Simulation summary

Rh2Sr3 (R-3, No. 148), (0001) slab
functional: RPBE
non-dissociative N2 adsorption energy with the RPBE functional: -1.22 eV

V2Te3 (C2/m, No. 12)
functional: r²SCAN+rVV10
44 component of the elastic stiffness tensor in Voigt notation: 27.4 GPa
55 component of the elastic stiffness tensor in Voigt notation: 33.1 GPa
66 component of the elastic stiffness tensor in Voigt notation: 39.1 GPa
15 component of the elastic stiffness tensor in Voigt notation: 23.3 GPa
25 component of the elastic stiffness tensor in Voigt notation: -4.2 GPa
35 component of the elastic stiffness tensor in Voigt notation: -2.3 GPa

Cd4SeS3 (Pmn21, No. 31), 300 K
functional: r²SCAN+rVV10
phonon frequency below which 50% of the heat is carried: 29 cm^-1
phonon frequency below which 90% of the heat is carried: 64 cm^-1

Nb3TiSiS4 (I4/mcm, No. 140)
functional: r2SCAN
calculated band-gap energy: 0.00 eV

YBaLiTe3 (Cmcm, No. 63)
functional: r²SCAN+rVV10 shifted to the HSE06 gap
calculated absorption onset relative to the band gap: 0.65 eV
photon energy hν at the 10 per micron onset of direct absorption: 3.00 eV
direct absorption coefficient at 589 nm: 0.091 per μm
ideal PCE at 0.5 μm absorber thickness (direct transitions only): 12.6 %

Pa2Tl3LiSe6 (C2/m, No. 12)
functional: r²SCAN+rVV10
E_above_hull: 42 meV/atom
cohesive energy: 4.37 eV atom⁻¹
density: 7.45 g/cc
ΔEf with SOC: -1.114 eV atom⁻¹

Al2CoY (Cmmm, No. 65)
functional: r2SCAN
remark: The state that began with all its spins parallel has lost its moments, and lies 66 meV per spin above this order in r2SCAN, which is far less than parallel spins do in the model. So its spins don't follow the model, and none of these values can be relied on
MFA critical temperature Tc: 818 K
Curie–Weiss θ: -398 K
magnon bandwidth W: 591 meV

In3Ga4Sn2 (P-1)
functional: r2SCAN
shear modulus G: 7.3 GPa
modulus of elasticity: 20.9 GPa
Poisson's ratio (μ): 0.42
density: 6.62 g/cc
K: 45.0 GPa
universal anisotropy index A^U: 4.9

ZnAgMg (Imma, No. 74)
functional: r2SCAN
real part of the dielectric function at 633 nm: -19
ε2 at 633 nm: 17

HoN(100) covered by Au(111)
functional: r²SCAN+rVV10
minimum distance across the interface d_min: 2.37 Å
dipole-induced potential shift at the interface: 2.15 eV

4H-SiC, gallium replacing silicon adjacent to a silicon vacancy
functional: HSE06
remark: Ga_Si–v_Si(0) can rearrange into a lower defect; Ga_Si–v_Si can rearrange into a lower defect; v_Si can rearrange into a lower defect
E_bind ((Ga(Si)-V(Si))^{0} from Ga(Si)^{0} + V(Si)^{0}, > 0 is attractive): 0.36 eV

triple perovskite Os2Ba3NaO9
functional: r2SCAN
mean atomic spin moment of osmium including its induced spin density: 1.49 μ_B

L12 Pt3Y
functional: r2SCAN
ΔHf: -1.06 eV atom⁻¹
experimental value: formation enthalpy -348 kJ/mol (by direct synthesis calorimetry)

Pt2PoO4 (I41/a)
functional: r2SCAN
volume: 12.5 Å³ per atom

RuAgF6 (P-31c, No. 163)
functional: r2SCAN
electron effective mass in the ab plane: 13 m₀

In2LiIr (Fm-3m, No. 225), keeping the IrRhIn2 lattice
functional: PBEsol
density of states within about 0.2 eV of the Fermi energy: 0.356 states/eV per atom
average Fermi velocity: 9.105 10⁵ m/s
ħω_p (directional average): 7.053 eV
(ρλ)_avg over directions: 9.482 10⁻¹⁶ Ω m²

RhTaSi (Pnma, No. 62)
functional: r²SCAN+SOC
remark: The undoped crystal's own electrons and holes change the coefficient by 10 μV/K or more up to 10²¹ per cm³ at 300 K, up to 10²¹ at 600 K and up to 10²¹ at 900 K, and the second set's often at heavier doping and lower temperature too. Those values hang on the overlap, and on giving electrons and holes the same relaxation time. HSE06 gives these bands no gap
intrinsic Seebeck coefficient along the c axis at 300 K: 10 μV/K
intrinsic Seebeck coefficient along the c axis at 600 K: 4 μV/K
intrinsic Seebeck coefficient along the c axis at 900 K: -5 μV/K

AgTbTe2 (P-421m, No. 113)
functional: r²SCAN+rVV10
number of electrons in occupied 4d states per Ag atom: 9.9
centroid of the occupied Ag 4d PDOS (E_VBM = 0): -4.08 eV
number of electrons in occupied 5d states per Tb atom: 2.0
number of electrons in occupied 5s states per Te atom: 1.7
centroid of the occupied Te 5s PDOS (E_VBM = 0): -11.03 eV
number of electrons in occupied 5p states per Te atom: 4.6

AlAu5Sr (I-4m2, No. 119)
functional: r2SCAN
maximum ρλ over the transport axes: 19.9 ×10⁻¹⁶ Ω m²

CuAsTe (Pnma)
functional: HSE06
ΔHf: -0.11 eV atom⁻¹

Al2CuAgS4 (I-4, No. 82)
functional: DD-r²SCANH with spin-orbit coupling
calculated band-gap energy: 3.49 eV

HgAg4Ge2S7 (Cc, No. 9)
functional: r²SCAN shifted to the HSE06 gap
calculated absorption onset relative to the band gap: 0.09 eV
photon energy hν at the 10 per micron onset of direct absorption: 2.61 eV
direct absorption coefficient at 589 nm: 5.0 per μm
ideal PCE at 0.5 μm absorber thickness (direct transitions only): 26.4 %

InNiY (P-62m, No. 189)
functional: r2SCAN
ΔSC: 0.32 meV
relative spread of the superconducting gap: 48 %
superconducting London penetration depth: 66 nm
superconducting coherence length: 140 nm
phonon-enhanced Sommerfeld coefficient: 11 mJ/(K² mol of formula units)
N(EF) for both spins: 0.94 per eV per atom

AgLa3SiS7 (P63, No. 173), fluorine replacing sulfur, 6c site at fractional coordinates (0.12, 0.59, 0.77), growth optimized for forming this defect
functional: r²SCAN with HSE06 band edges
defect formation energy at the valence band maximum (q = +1): -0.59 eV
defect formation energy at the valence band maximum (q = -1): 4.18 eV

GaInF4 (C2/c, No. 15)
functional: r2SCAN
number of electrons in occupied 4p states per Ga atom: 0.6
centroid of the occupied Ga 4p PDOS (E_VBM = 0): -6.73 eV
number of electrons in occupied 2p states per F atom: 5.6
centroid of the occupied F 2p PDOS (E_VBM = 0): -5.30 eV

Ni3Al2As (R-3m, No. 166)
functional: MACE-MPA-0 (machine-learned potential)
shear modulus (VRH average): 46.63 GPa
Hill Young's modulus EH: 125.3 GPa
c11: 195.4 GPa
c12: 81.33 GPa
c13: 89.51 GPa
c33: 319.8 GPa

FeSb3 (Im-3)
functional: r2SCAN
magnetic moment per atom: 0.00 μB per atom

VBaN2 (Cmce, No. 64), (041) slab, Ba termination above a half layer of N and 2 N
functional: r2SCAN
surface formation energy: 0.86 J m⁻²

Pt3RhSr2As4 (P-4m2, No. 115)
functional: r2SCAN
unscreened Drude plasma energy: 4.00 eV
minimum Drude plasma frequency over polarization directions: 2.29 eV
energy of the lowest plasmon mode: 15.28 eV
−ε1/ε2 at 633 nm: 0.40
fraction of incident sunlight absorbed by an opaque specimen: 45 %
daylight transmission at 10 nm thickness: 40 %

TbPr2Rb3S6 (C2/m, No. 12)
functional: HSE06
remark: 4f levels left out
calculated band-gap energy: 3.13 eV

CaScF5 (C2/c)
functional: r2SCAN
number of electrons in occupied 3d states per Sc atom: 1.0
centroid of the occupied Sc 3d PDOS (E_VBM = 0): -2.12 eV
number of electrons in occupied 2p states per F atom: 5.7
centroid of the occupied F 2p PDOS (E_VBM = 0): -1.33 eV

rhombohedral Bi2Te3 (R-3m)
functional: r²SCAN+rVV10
shear modulus G: 18.3 GPa
modulus of elasticity: 45.5 GPa
Poisson's ratio (μ): 0.24
density: 7.59 g/cc
K: 27.4 GPa
universal anisotropy index A^U: 1.7
experimental value: shear modulus 18 GPa (polycrystal, 300 K, resonant ultrasound), Young's modulus 32.4 GPa (single crystal, bulk, nanoindentation), density 7.7 g/cm³ (rhombohedral, 293 K), bulk modulus 28.1 GPa (powder, equation-of-state fit below 3.2 GPa)